{"formula": "Cu4IrHf", "sg": "F-43m", "case": "point defect Nb_Hf, substitution level 1/4", "xc": "r2SCAN meta-GGA", "density of states N(E) averaged over approximately E_F ± 0.4 eV [states/eV per atom]": 0.532}
{"formula": "NiNbP2", "sg": "P63/mmc", "case": "W substituting for Nb, 1 in 8", "xc": "HSE06 hybrid DFT", "density of states N(E) averaged over approximately E_F ± 0.4 eV [states/eV per atom]": 0.284}
{"formula": "Cu9YMg2", "sg": "R-3m", "xc": "r2SCAN meta-GGA", "density of states N(E) averaged over approximately E_F ± 0.4 eV [states/eV per atom]": 0.419}
{"formula": "Ti6NbAl5", "sg": "P2/m", "xc": "AM05", "density of states N(E) averaged over approximately E_F ± 0.4 eV [states/eV per atom]": 0.852}
{"formula": "Y3ZrRh4", "sg": "P4/mmm", "xc": "optB88-vdW", "density of states N(E) averaged over approximately E_F ± 0.4 eV [states/eV per atom]": 0.575}
{"formula": "Nb2MoWS6Se2", "sg": "P1", "case": "-1% biaxial strain in the (001) plane", "xc": "rev-vdW-DF2", "density of states N(E) averaged over approximately E_F ± 0.4 eV [states/eV per atom]": 0.512, "strain energy E_s [meV atom⁻¹]": 1.850, "mean in-plane stress σ_∥ (positive = tensile) [GPa]": -1.365}
{"formula": "V4SO7", "sg": "Imm2", "case": "middle pair", "xc": "HSE03", "density of states N(E) averaged over approximately E_F ± 0.4 eV [states/eV per atom]": 0.018, "net magnetic moment of the simulation cell (spin only) [Bohr magnetons]": 8, "maximum spin magnetic moment on a single atom [Bohr magnetons]": 1.209}
{"formula": "Sn2Ge5", "sg": "P-1", "case": "point defect V_Sn^0 (next to 3 Ge and 1 Sn), 28-atom host supercell", "xc": "HSE06 hybrid DFT", "density of states N(E) averaged over approximately E_F ± 0.4 eV [states/eV per atom]": 0.172}
{"formula": "Al2VTi3N2", "sg": "P-3m1", "xc": "N12", "density of states N(E) averaged over approximately E_F ± 0.4 eV [states/eV per atom]": 0.514}
{"formula": "Zn6Cu2Ag2LuLa", "sg": "Imm2", "case": "-0.8% equibiaxial strain in (010)", "xc": "HSEsol", "density of states N(E) averaged over approximately E_F ± 0.4 eV [states/eV per atom]": 0.374, "strain energy E_s [meV atom⁻¹]": 1.210, "mean in-plane stress σ_∥ (positive = tensile) [GPa]": -1.428}
{"formula": "GeSi8C3", "sg": "Pmm2", "case": "point defect V_Si^0 (site 1 of 5), 24-atom host supercell", "xc": "r2SCAN-L", "density of states N(E) averaged over approximately E_F ± 0.4 eV [states/eV per atom]": 0.194}
{"formula": "Ni5Al2Ge", "sg": "C2/m", "case": "Si substituting for Al, 1 in 8", "xc": "r2SCAN meta-GGA", "remark": "doubtful: the average over energy may be far from the value at the Fermi level itself, and can even change the other way", "density of states N(E) averaged over approximately E_F ± 0.4 eV [states/eV per atom]": 0.524}
{"formula": "Hf3Ge2", "sg": "P4/mbm", "case": "point defect Co_Hf (4-fold site), substitution level 1/18", "xc": "r2SCAN+rVV10", "density of states N(E) averaged over approximately E_F ± 0.4 eV [states/eV per atom]": 0.532, "degree of spin polarisation around E_F [%]": 0.19, "net magnetic moment of the simulation cell (spin only) [Bohr magnetons]": 1.874, "maximum spin magnetic moment on a single atom [Bohr magnetons]": 1.956}
{"formula": "Ti6HfTa2In3", "sg": "Cmmm", "xc": "DFT (PBEsol)", "density of states N(E) averaged over approximately E_F ± 0.4 eV [states/eV per atom]": 1.172}
{"formula": "Pd2USi2", "sg": "I4/mmm", "experimental value": "ordered moment 2.3 μB (for U)", "xc": "DFT-LDA", "density of states N(E) averaged over approximately E_F ± 0.4 eV [states/eV per atom]": 1.526, "maximum spin magnetic moment on a single atom [Bohr magnetons]": 1.756}
{"formula": "CoTa5", "sg": "P2/m", "xc": "rev-vdW-DF2", "density of states N(E) averaged over approximately E_F ± 0.4 eV [states/eV per atom]": 0.849, "degree of spin polarisation around E_F [%]": 0.88, "maximum spin magnetic moment on a single atom [Bohr magnetons]": 0.709}